Experiment gives CaZrO3 (Pnma) a bulk modulus of 154 GPa (high-pressure diffraction).
Task: estimate the DFT (r2SCAN) result for CaZrO3 (R-3).
Answer: B_0 138 GPa

Q: What does DFT (PBEsol) give for Ga5AlP6 (C222)?
A: The lowest q = 0 optical phonon frequency ν_opt (minus sign if imaginary) is 95.46 cm⁻¹, the mean phonon thermal conductivity κ_ph at a temperature of 300 K is 53.87 W/(m·K) and the Tr(κ_L)/3 at 300 K with zero isotopic mass variance is 55.95 W/(m·K).

Task: estimate the DFT (r2SCAN) result for Y2CoCuC (P4/mmm).
Answer: B_0 105 GPa

Q: What does DFT (r2SCAN) give for MnRhIr6 (P4/mmm)?
A: The shear modulus is 190 GPa, the Young's modulus is 474 GPa, the Poisson ratio is 0.25, the density ρ is 19.4 g/cm³, the bulk modulus −V(∂P/∂V) is 313 GPa and the universal anisotropy is 0.24.

Task: estimate the r²SCAN+rVV10 result for Ba6PdIn (C2/m).
Answer: ρ × λ (worst axis) 67.2 ×10⁻¹⁶ Ω m² and current spin polarisation P -26 %

Q: What does DFT (r2SCAN) give for the neutral Pt_{In} defect in SrPt2ZnIn (I-4m2) (25-atom supercell)?
A: The mean radial displacement of the defect's first coordination shell (positive outward) is -0.065 Å and the maximum atomic displacement in the host lattice is 0.142 Å.

When Ag3Sn (Pmmn) is measured, the formation enthalpy is -16.7 kJ/mol (ε, 298 K, nominal composition Ag0.744Sn0.256, tin solution calorimetry).
Task: estimate the SCAN result for ε-Ag3Sn (Pmmn) (remark: doubtful: it includes the strain energy of another functional's geometry).
Answer: E_form 0.01 eV per atom

Task: estimate the derived from diffusion Monte Carlo on cohesion (with LDA's fixed nodes) and from the RPA on formation and cohesion (on r²SCAN's orbitals) result for Sb2TeS2O14 (C2/m).
Answer: RPA underestimation of the cohesive energy 0.25 eV per atom

Q: What does r²SCAN+rVV10 give for Rb3Ca2Br3Cl4 (Immm)?
A: The m_h* along b is 1.4 m_0.

Task: estimate the r²SCAN+U result for Na2Mn(SO4)2·2H2O (P21/c).
Answer: max. atomic-sphere spin moment m_s 4.27 μB and energy of the lowest competing magnetic order relative to the lowest altermagnetic order -1.8 meV per magnetic atom

Q: What does DFT (r2SCAN) give for MnP-type WP (Pnma) (+2% biaxial strain in the (010) plane)?
A: The longest P bond length in the first coordination shell is 2.867 Å and the (010) out-of-plane strain is -1.481 %.

Q: What does DD-RSH-CAM give for the O_{i} defect in GeO (germanium(II) oxide) (Pca21) (remark: further charges may be stable)?
A: The ε(0/2−) − E_v is 1.95 eV and the E_c − ε(0/2−) is 1.29 eV.